Calculated properties

OsO2 [P42/mnm], +1% biaxial strain in the (001) plane by PBEsol => V/N 10.7 A^3/atom; vs experiment: unstrained OsO2 (P42/mnm): volume = 10.75 Å³/atom (diffraction)
AgYTe₂ [P3m1] by r2SCAN => ion-clamped dielectric constant 8.75
La₂KI₅ [I4/mcm] by HSE06+D3 => theoretical Eg 0.77 eV
MnNiBeAl [F-43m] by r2SCAN => density 5.40 g/cm³, cohesive energy per atom 4.15 eV atom⁻¹, DOS(EF) 0.24 per eV per atom
cupric oxide [I4/mmm] by r2SCAN linear response, mean field => Néel temperature in the mean-field approximation (linear response) 461 K
zirconium nitride [P6₃/mmc] by r2SCAN => softest optical mode frequency at q = 0 (negative if unstable) 174.4 cm-1, basal-plane resistivity due to electron-phonon scattering at room temperature 34.61 μΩ·cm, 300 K lattice-scattering resistivity along c 9.378 μΩ·cm, electron-phonon coupling constant λ 0.423, mean free path of electrons at room temperature 8.091 nm; vs experiment: ZrN (Fm-3m): electron–phonon coupling constant = 0.627 (by McMillan's formula from the critical temperature); ZrN (cubic, Fm-3m): resistivity = 20 μΩ cm (293 K); ZrN (rock-salt, Fm-3m): resistivity = 13.6 μΩ cm (bulk, approximate)
Pd₂SrAs₂ [I4/mmm], wavelength: 633, thickness: 10 by PBEsol => lowest of the three principal plasma energies 4.37 eV, ratio of the second-largest to the largest principal plasma energy 0.75, spectral width of the transparent region above the lowest plasmon frequency 0.00 eV, optical reflectivity at a wavelength of 633 nm 51 %, localised surface plasmon Q factor (−ε1/ε2) for 633 nm light 0.04, lightness L* 75
TaSrF₇ [P2₁] by r2SCAN => density 4.60 g/cm³, cohesive energy per atom 5.54 eV atom⁻¹
Td-tantalum iridium telluride, ultrathin sheet, layer count 2 by r2SCAN+D3(BJ) => cleavage energy 0.44 J/m²
BaMg2Ge2O7 [Cmcm] by r2SCAN => density 4.04 g/cm³, energy above the convex hull of competing phases 33 meV per atom, cohesive energy per atom 5.27 eV atom⁻¹
CrTeCl [P3m1] by r2SCAN+rVV10 => net magnetic moment μ 1.00 μ_B/atom
tausonite (strontium titanate) by GW (G₀W₀@PBE) => theoretical minimum direct energy gap 3.641 eV; vs experiment: smallest direct gap = 3.77 eV (cubic perovskite, single crystal, 300 K, spectroscopic ellipsometry)
TlFeF4 [P4/mmm] by r2SCAN => largest site-resolved magnetic moment 3.95 μB, volume magnetization μ0M 0.00 T, energetic preference for ferromagnetism over the lowest-lying alternative ordering -157 meV per magnetic atom
BeBiI₄ [P422] by r2SCAN+rVV10 => ΔHf -0.49 eV atom⁻¹
TiSiC₂ [P4̄m2] by PBEsol => conduction-band effective mass 0.50 m0
GaZn₂AsTe₂ [Imm2] by r2SCAN+rVV10 => conduction-band effective mass 0.11 m0
ZrAgCsSe₃ [Cmcm] by PBE => density 5.42 g/cm³, energy above the convex hull of competing phases 16 meV per atom, cohesive energy per atom 3.95 eV atom⁻¹
CuAu-ordered Ga₀.₅Al₀.₅N, ε_biax = +2.4% in the (001) plane by PET-OMat-S (machine-learned potential) => V/N 11.4 A^3/atom
γ-titanium aluminide, ε_biax = -1.5% in the (001) plane by optB88-vdW (remark: doubtful) => strain energy 3.783 meV per atom
cubic perovskite PaKO₃ by r2SCAN => density 6.39 g/cm³, cohesive energy per atom 6.52 eV atom⁻¹
CeIrGe [I41md] by r2SCAN => net magnetic moment μ 0.02 μ_B/atom
BiCdPt₂ [P6̄m2] by linear response in PBEsol => electron-phonon coupling strength 0.35
GaAsO₃ [P1̄] by r2SCAN+rVV10 => density 4.25 g/cm³, energy above the convex hull of competing phases 78 meV per atom, cohesive energy per atom 4.57 eV atom⁻¹
LaAsS [Pnma] by PBE => density 5.66 g/cm³, energy above the convex hull of competing phases -90 meV per atom, cohesive energy per atom 5.09 eV atom⁻¹, DOS(EF) 0.00 per eV per atom
(NH4)2MnCl6 [I4/m] by r2SCAN+rVV10 => largest site-resolved magnetic moment 2.89 μB, volume magnetization μ0M 0.00 T, energetic preference for ferromagnetism over the lowest-lying alternative ordering -4 meV per magnetic atom
V₅Sc₂O₈ [C222] by r2SCAN+U => density 4.91 g/cm³, energy above the convex hull of competing phases 44 meV per atom
RbB₂F₇ [P2/c] by r2SCAN+rVV10 => minimum optical phonon frequency at q = 0 17 cm-1, highest phonon frequency at Γ with the non-analytical term correction 1324 cm-1
ordered Sn₀.₂₅Si₀.₇₅O₂ [P3m1] by revPBE+D3(BJ) (remark: doubtful: it includes the strain energy of another functional's geometry) => ΔHf -1.94 eV atom⁻¹
TlKSe₂ [I4̄m2] by r2SCAN+rVV10 => V/N 29.9 A^3/atom
La₂PI₂ [P3̄m1] by r2SCAN+rVV10 => density 5.29 g/cm³, energy above the convex hull of competing phases -53 meV per atom, cohesive energy per atom 4.81 eV atom⁻¹, DOS(EF) 0.35 per eV per atom
CsK3Cl4 [Pm-3m] by HSE06 => theoretical Eg 5.90 eV
La₂Te₂S [P3̄m1] by r2SCAN => V/N 37.3 A^3/atom